Simulation summary

At the the learned potential PET-MAD, at its own relaxed structure and not DFT's level, SnSe$_2$ (tin(IV) selenide) (P1, #1) shows a volume after relaxation with a machine learning potential of 30.46 A^3/atom, a ML-potential energy of formation for structures optimised with the same potential of -0.296 eV/atom and an energy relative to competing phases from a machine-learning potential at its own optimized geometries of 120 meV per atom. When SnSe2 (P-3m1) is measured, the volume is 25.74 Å³/atom (diffraction) and the formation enthalpy is -121.34 kJ/mol.
According to the learned potential PET-MAD, at its own relaxed structure and not DFT's, Ga (elemental gallium) (Immm, #71) has a volume after relaxation with a machine learning potential of 19.97 A^3/atom, a ML-potential energy of formation for structures optimised with the same potential of 0.015 eV/atom and an energy relative to competing phases from a machine-learning potential at its own optimized geometries of 15 meV per atom. When Ga (Cmcm) is measured, the volume is 18.68 Å³/atom (257 K, diffraction).